DFT results

Formula  Symmetry  Case  observed  Method  Result
BaMg5P4  P-3m1  -  -  HSE06  calculated smallest direct gap 2.233 eV
ZrRh3Si2  C2/m  -  -  r2SCAN  unscreened plasma energy of free electrons 2.64 eV; least unscreened plasma energy over polarisations 1.83 eV; lowest plasmon 20.40 eV; sunlight absorbed by an opaque piece 45 %; daylight through a 10 nm film 21 %; width of hyperbolic range 0.00 eV
AgLaTiO4  P4/nmm  -  volume 13.31 Å³/atom (diffraction)  HSE06  volume 13.8 Å³ per atom
Lu2ZrS5  C2/c  -  -  r²SCAN+rVV10  formation energy -2.08 eV per atom
Sc3AlO  Pm-3m  -  -  LDA  bulk modulus 117 GPa
ZrPd  P4/nmm  -  -  r2SCAN  lowest optical phonon at the zone centre (negative if imaginary) 105.3 cm⁻¹
TiNbVBi  I4/mmm  -  -  PET-OMAD-S (machine-learned potential)  lowest optical phonon at the zone centre (negative if imaginary) 60.93 cm⁻¹
Heusler Co2TiAl  Fm-3m  (210) surface  -  r2SCAN  surface energy 2.89 J/m²
Rh2In3  P-3m1  -  -  r²SCAN+SOC  volume 19.2 Å³ per atom
Zn3BeS4  I-42m  -  -  r2SCAN  largest longitudinal e 0.07 C/m²; largest longitudinal d 0.6 pC/N; largest shear d 1.2 pC/N; size of hydrostatic d 0.0 pC/N; largest longitudinal g 8.8 mV m/N; largest thickness coupling k2 0.0 %
Zr2CdO  P63/mmc  (10-10) slab  -  r2SCAN  surface energy 1.20 J/m²
CaV2B6  Immm  -  -  r2SCAN  bulk modulus 208 GPa